Formula	Theory	m_spin(Co) [μ_B]	observed
rutile CoF2	vdW-DF3-opt2	2.51	ordered moment 2.57 μB (rutile, powder, for Co, neutron diffraction)